Computed values

1. yttrium thorium selenide YThSe2 (R-3m, no. 166): GGA-PBEsol volume 24 Å³ per atom
2. TlK2ClF4 (P4/mmm, no. 123): r²SCAN density 4.61 g/cm³, energy above competing phases 49 meV/atom, cohesive energy 3.42 eV/atom
3. lanthanum osmium silicide LaOs3Si2 (P6/mmm, no. 191): r²SCAN (remark: the magnetic order is undecided) largest atomic moment 0.25 μB, magnetisation 0.00 T, size of the spin polarisation at Fermi level 0.0 %, lead of parallel spins over the best other order -1 meV per magnetic atom
4. Ag3SBr (Pm-3m, no. 221): r²SCAN+rVV10 net magnetic moment 0.0 μB per atom
5. K3LuAs2O8 (P-3m1, no. 164): r²SCAN formation energy -2.2 eV per atom
6. RhCuAl2 intermetallic (P4/mmm, no. 123): PET-OMAD-S (machine-learned potential) lowest optical phonon at the zone centre (negative if imaginary) 133.3 cm⁻¹
7. lithium silver iodide LiAgI2 (I-42d, no. 122): r²SCAN net magnetic moment 0.0 μB per atom
8. zinc-blende ZnS (F-43m, no. 216), at 5 GPa: GGA-PBEsol Poisson's ratio (Hill average) 0.349, longitudinal speed of sound in a polycrystal 5.722 km/s, transverse speed of sound in a polycrystal 2.756 km/s, elastic Debye temperature 350.7 K [experiment: ZnS (F-43m) at ambient pressure: Poisson's ratio 0.318 (isotropic average of measured elastic constants), longitudinal speed of sound 5.4 km/s (from the elastic moduli and density); ZnS (sphalerite, F-43m) at ambient pressure: transverse speed of sound 2.56 km/s (mean value for mineral); ZnS (zincblende, F-43m) at ambient pressure: Debye temperature 339 K (calorimetric, low-temperature limit)]
9. wurtzite MgSe (P63mc): PBE+D3(BJ) mean electron effective mass 0.20 electron masses
10. hafnium titanium niobium nitride HfTiNbN3 (I4mm, no. 107): GGA-PBEsol volume 11 Å³ per atom
11. Nb3Al intermetallic (Immm, no. 71): GGA-PBEsol density of states within about 0.2 eV of the Fermi level 0.997 states/eV per atom, mean Fermi velocity 3.226 10⁵ m/s, Drude plasma energy (mean over directions) 4.566 eV, resistivity times mean free path, ρλ (mean over directions) 9.306 10⁻¹⁶ Ω m²
12. W2NbC3 (P-6m2): GGA-PBEsol lowest optical phonon at the zone centre (negative if imaginary) 134.4 cm⁻¹, resistivity from phonons at 300 K (in the basal plane) 17.54 μΩ cm, resistivity from phonons at 300 K (along c) 59.44 μΩ cm, electron-phonon coupling constant λ 0.359, electrons' mean free path at 300 K 6.812 nm
13. TiTaSi2 (P4/mmm): MACE-MPA-0 (machine-learned potential) lowest optical phonon at the zone centre (negative if imaginary) 46.36 cm⁻¹
14. V2NaHSe2 (P4/mmm, no. 123): r²SCAN+rVV10 largest atomic moment 1.62 μB, magnetisation 0.00 T, lead of parallel spins over the best other order -421.4 meV per magnetic atom
15. In2AlAs3 (P3m1): GW (G₀W₀@PBE) computed band gap 0.7 eV
16. barium magnesium arsenide BaMg2As2 (I4/mmm, no. 139), temperature: 300: Boltzmann equation in PET-MAD, on a structure that the potential relaxed and DFT didn't mean lattice thermal conductivity at 300 K by the Boltzmann equation in a learned potential 2.99 W/(m K), lattice thermal conductivity in its best direction at 300 K by the Boltzmann equation in a learned potential 3.79 W/(m K), lattice thermal conductivity in its worst direction at 300 K by the Boltzmann equation in a learned potential 1.39 W/(m K), ratio of the best direction's lattice thermal conductivity to the worst's at 300 K by the Boltzmann equation in a learned potential 2.73, mean lattice thermal conductivity with one isotope of each element at 300 K by the Boltzmann equation in a learned potential 3.14 W/(m K), mean width of the phonons, as a share of their frequency, at 300 K by the Boltzmann equation in a learned potential 2.2 %
17. BaFBr (P4/nmm, no. 129), constrained to the BaFCl lattice: GGA-PBEsol mean distance to the nearest neighbour 2.810 Å, mean distance from the Br site to its 9 nearest neighbours 3.304 Å
18. aluminum selenide Al2Se3 (Cc, no. 9): a calculation of effective masses (r²SCAN on HSE06's structure, without spin-orbit coupling) mean hole mass in r2SCAN 1.41 mₑ, density-of-states mass of the electrons 0.25 mₑ, electron mass in the lightest direction 0.21 mₑ, electron mass in the heaviest direction 0.29 mₑ, electrons' distance to the next band at their edge 0.50 eV, density-of-states mass of the holes 3.05 mₑ
19. vanadium antimonide V3Sb (Pm-3n, no. 223), constrained to the Nb3Sb lattice: GGA-PBEsol mean distance to the nearest neighbour 2.696 Å, mean distance from the V site to its 14 nearest neighbours 3.043 Å
20. ZnTe, doped with 10^19.5 cm⁻³ Li, grown at 1000 °C with anion share 0.8: VASP (PBEsol with hybrid band edges) log10 of the holes per cm³ 18.56, acceptor level 0.0447 eV, log10 of the solubility per cm³ 21.08, supersaturation -0.284 eV
21. Fe4SiO5(PO4)F (I-4m2): a study of an altermagnet's splitting in HSE06 (with r²SCAN+U's k-mesh correction) (remark: from a coarse k-mesh) mean altermagnetic splitting in HSE06 0.214 eV
22. cesium chromium iodide Cs2CrI6 (Fm-3m, no. 225): GGA-PBE volume 44 Å³ per atom
23. manganese chloride Mn7Cl12 (P1, no. 1): r²SCAN density 2.84 g/cm³, energy above competing phases 153 meV/atom, cohesive energy 3.39 eV/atom
24. magnesium manganese technetium oxide MgMnTc2O6 (R3, no. 146): r²SCAN+U gain of a non-collinear order over the lowest collinear one 4.2 meV per magnetic atom, gain of a non-collinear order with the crystal held 3.1 meV per magnetic atom, gain of a non-coplanar order over the lowest flat or collinear one 0.0 meV per magnetic atom, gain of the lowest order found, collinear or not, over the try's own 4.2 meV per magnetic atom, angle between the nearest spins that lie on no one line 69 °, net moment per magnetic atom with spins free to turn 0.55 μB